Within DFT (LDA), monoclinic BrS2Sb2ScSe2 (C2/m) (+2% [010] uniaxial strain) is found to have a lowest optical phonon at the zone centre (negative if imaginary) of 48.29 cm⁻¹.
monoclinic K6O7Si2 (P2_1/c) was studied in r2SCAN + spin-orbit coupling, where its valence spin splitting equals 0.00 meV, its valence spin splitting coefficient α equals 0.00 eV Å, its conduction spin splitting equals 0.00 meV and its conduction spin splitting coefficient α equals 0.00 eV Å.
In0.68Sn0.32O1.66 glass was studied in r2SCAN+rVV10 (remark: a learned potential made the glass), where its density equals 6.75 g/cm³.
Within DFT (r2SCAN), monoclinic AsNiTi2 (P2_1/m) is found to have a nearest neighbours (Ni–As) of 2.36 Å, a nearest neighbours (Ti–Ni) of 2.47 Å and a nearest neighbours (Ti–As) of 2.59 Å.
Within DFT (r2SCAN), monoclinic K2Re3S6 (C2/c) is found to have an energy above hull of 0.0 meV/atom, a cohesive energy of 4.77 eV/atom, a density of 5.71 g/cm³ and a formation energy with spin-orbit coupling of -0.923 eV/atom.
Within rSCAN, hexagonal C2VZr (P6_3/mmc) is found to have a density of states within about 0.2 eV of the Fermi level of 0.455 states/eV per atom.
EuSO4 (Pnma) was studied in DFT (r2SCAN), where its electrons per atom (filled shells, Eu 5d) equals 0.7, its band centre from the valence band top (filled shells, Eu 5d) equals -8.02 eV, its electrons per atom (filled shells, Eu 4f) equals 7.0, its band centre from the valence band top (filled shells, Eu 4f) equals -0.05 eV, its electrons per atom (filled shells, S 3p) equals 1.2 and its band centre from the valence band top (filled shells, S 3p) equals -10.74 eV.
Within DFT (r2SCAN), tetragonal Ca2HfRh5Si2 (P4/mbm) is found to have a mean Bader charge (Ca) of 1.36 e, a mean Bader charge (Hf) of 1.62 e, a mean Bader charge (Rh) of -1.14 e and a mean Bader charge (Si) of 0.68 e.
Within DFT (r2SCAN), trigonal Ba3N6Re2Sr (P-3m1) is found to have a volume of 21.7 Å³/atom.
triclinic Br8CsNpSn2 (P-1) was studied in r2SCAN+rVV10, where its magnetisation equals 0.11 T.
cubic BiMg2O4 (Fd-3m) was studied in DFT (r2SCAN), where its mean on site force constant (Bi) equals 336 N/m, its mean on site force constant (Mg) equals 157 N/m and its mean on site force constant (O) equals 150 N/m.
Within DFT (r2SCAN), tetragonal Cu3NiZn4 (P4/mmm) is found to have an elastic constant (C11) of 200 GPa, an elastic constant (C12) of 85.7 GPa, an elastic constant (C13) of 137 GPa, an elastic constant (C33) of 149 GPa, an elastic constant (C44) of 97.6 GPa and an elastic constant (C66) of 49.0 GPa.
monoclinic BiS2 (P2_1) was studied in rVV10, where its computed band gap equals 0.79 eV. Experimentally, BiS2 (C2/m) has an optical gap of 1.1 eV (at an unstated temperature, by UV-Vis-NIR spectroscopy).
tetragonal InPd5Zn4 (P4/mmm) was studied in DFT (r2SCAN), where its interband ε2 (0.5 eV) equals 54, its interband ε2 (0.75 eV) equals 31, its interband ε2 (1 eV) equals 21, its interband ε2 (1.25 eV) equals 13, its interband ε2 (1.5 eV) equals 9.0 and its interband ε2 (2 eV) equals 6.5.
Within r2SCAN+rVV10, hexagonal niobium nitride (10-10) on a cubic titanium carbide (100) substrate is found to have a work of separation of 1.03 J/m², a shortest distance across of 1.41 Å and a contact potential of 1.07 eV.
Within r2SCAN+rVV10 shifted to the HSE06 gap, K2AuCl4 (P4/mmm) is found to have a refractive index at 589 nm (across c) of 0.28 and a refractive index at 589 nm (along c) of 1.61.
Within DFT (r2SCAN), rhombohedral Al3Mg2MnS8 (R-3m) (600 K) is found to have a median free path (heat carriers) of 20 nm, a median speed (heat carriers) of 3.8 km/s and a median lifetime (heat carriers) of 4.5 ps.
monoclinic As4Cl3Ga4H4I (Pm) was studied in hybrid DFT (HSE06), where its computed band gap with spin-orbit coupling equals 1.58 eV.
Sb4Te3 (R-3m) was studied in r2SCAN+rVV10, where its permittivity at 633 nm (ε1) equals -7.1 and its permittivity at 633 nm (ε2) equals 56.
Within DFT (r2SCAN), orthorhombic GeRuSe (Pmn2_1) is found to have a strongest Raman line of 103 cm-1, a strongest Raman line percent of area of 22, a strongest Raman line efficiency of 10000 ×10⁻⁹ per cm per sr, a total Raman efficiency of 48000 ×10⁻⁹ per cm per sr and a mean electronic permittivity of 19.34.
Within DFT (r2SCAN), Zr2PdCu (Amm2) is found to have a states at the Fermi level per eV per atom of its element (Zr 4d) of 1.04, a states at the Fermi level per eV per atom of its element (Pd 4d) of 0.17 and a states at the Fermi level per eV per atom of its element (Cu 3d) of 0.13.
Within DFT (r2SCAN), orthorhombic Ga4LaMn (Pmma) is found to have a states at the Fermi level per eV per atom of its element (La 5d) of 0.37, a states at the Fermi level per eV per atom of its element (La 4f) of 0.078, a states at the Fermi level per eV per atom of its element (Mn 3d) of 0.57, a states at the Fermi level per eV per atom of its element (Ga 4s) of 0.041 and a states at the Fermi level per eV per atom of its element (Ga 4p) of 0.19.
Within DFT (r2SCAN), Fe2Se3 (C2/c) is found to have a net magnetic moment of 0.00 μB/atom.
Within r2SCAN + spin-orbit coupling, monoclinic C6H6Au2N4Sn (C2/c) is found to have a valence spin splitting of 0.00 meV, a valence spin splitting coefficient α of 0.00 eV Å, a conduction spin splitting of 0.00 meV and a conduction spin splitting coefficient α of 0.00 eV Å.